1. CdZnS2 (I-42d): DFT (r2SCAN) formation energy -0.89 eV per atom
2. hexagonal Co3MgB2 (P6/mmm): DFT (r2SCAN) formation energy -0.18 eV per atom
3. K2CoVO4(OH) (Cc): r2SCAN+U formation energy -1.94 eV per atom
4. alpha-TeI (P-1): r2SCAN+D4 formation energy -0.08 eV per atom [experimental value: formation enthalpy = -7.91 kJ/mol, or -0.041 eV/atom (α, 298.15 K, e.m.f.)]
5. Li2Mn(O2)(PO4) (P42/m): r2SCAN+U formation energy -2.04 eV per atom
6. tetragonal Tl2Ag (I4/mcm): DFT (r2SCAN) formation energy 0.06 eV per atom
7. orthorhombic WNa3O3N (Pmn2_1): DFT (r2SCAN) formation energy -1.79 eV per atom [experimental value: formation enthalpy = -1360 kJ/mol, or -1.76 eV/atom (high-temperature calorimetry)]
8. cubic TlTbLi2 (Fm-3m): DFT (r2SCAN) formation energy -0.32 eV per atom
9. orthorhombic WScB4 (Pmmm): DFT (r2SCAN) formation energy -0.65 eV per atom
10. orthorhombic Bi4O7 (Pnma): r2SCAN+rVV10 formation energy -1.24 eV per atom
11. monoclinic ScCa2SbO6 (C2/m): r2SCANh formation energy -2.96 eV per atom
12. monoclinic WI2Cl2 (C2/m): r2SCAN+U+rVV10 formation energy -0.55 eV per atom
13. cubic ZnIrCaH6 (F-43m), spin polarization neglected: DFT (r2SCAN) formation energy -0.26 eV per atom
14. tetragonal Pd2Ni (I4/mcm): DFT (PBE) formation energy 0.09 eV per atom
15. GaAsO4 (C2221): DFT (r2SCAN) formation energy -1.64 eV per atom [experimental value: GaAsO4 (P3121): formation enthalpy = -240.6 kcal/mol (298 K)]
16. hexagonal Al5PdMg3 (P-62m): DFT (r2SCAN) formation energy -0.22 eV per atom